r2SCAN linear response, mean field run on RuCrSr2O6 (space group #186), transition: Curie finished: mean-field Curie temperature by linear response = 1117 K
AM05 run on zinc-blende ZnSe (space group #216), (111) in-plane biaxial strain of +2% finished: volume = 23 Å³ per atom [lab value: unstrained ZnSe (F-43m): volume = 22.76 Å³/atom (diffraction)]